Computed values

crystal & space group & method & volume by AFQMC [Å³ per atom] & correction by AFQMC to the volume [%] & bulk modulus by AFQMC [GPa] & experiment \\
\hline
monoclinic aluminum tungsten oxide (AlWO$_4$) & C2/m, No. 12 & AFQMC on the volume (with the RPA's size correction) & 9.88 & -0.2 & 266 & volume 9.78 Å³/atom (diffraction) \\